Calculated properties

Compound	Symmetry	Case	Functional	Result	measured
ScNbO4	P-4m2	at 2 GPa	GLLB-SC	calculated electronic band gap 4.0 eV	ScNbO4 (monoclinic wolframite-type, P2/c) at ambient pressure: band gap 4.8 eV (powder, UV-vis diffuse reflectance)
KMnTe2	I-4m2	-	r2SCAN+rVV10	largest atomic magnetic moment 4.12 Bohr magnetons; magnetization 0.36 T; magnitude of the spin polarisation P at the Fermi energy 100 %; ferromagnetic stabilization energy relative to the lowest competing magnetic order 29 meV per magnetic atom	-
LuRh2 Laves phase	-	(1 0 0) surface plane	DFT-r2SCAN	work function Φ 3.8 eV	-
NaTlF4	I41/amd	-	r2SCAN+rVV10	net spin moment 0.0 μB/atom	-